Calculated properties

Ag (Fm-3m) was studied in PBEsol, where its average linear CTE at 300 K equals 16.49 ppm/K, its macroscopic Grüneisen parameter at 300 K equals 2.444, its isobaric heat capacity at 300 K equals 25.30 J/(mol K) and its entropy at 298.15 K equals 41.16 J/(mol K). In experiments on it, the linear thermal expansion coefficient is 19 10⁻⁶/K (>99% pure), the Grüneisen parameter is 2.5 (298 K, thermal expansion), the heat capacity is 25.35 J/(mol K) (fcc, 298 K) and the standard entropy is 42.55 J/(mol K) (native silver, 298 K).

rock-salt NaCl (Fm-3m) was studied in PBEsol, where its average linear CTE at 300 K equals 37.62 ppm/K, its macroscopic Grüneisen parameter at 300 K equals 1.628, its isobaric heat capacity at 300 K equals 50.46 J/(mol K) and its entropy at 298.15 K equals 71.80 J/(mol K). When NaCl (Fm-3m) is measured, the linear thermal expansion coefficient is 40 10⁻⁶/K (300 K), the Grüneisen parameter is 1.57 (high-temperature limit, thermal expansion data), the heat capacity is 50.5 J/(mol K) (298.15 K, evaluated compilation) and the standard entropy is 72.38 J/(mol K) (298 K).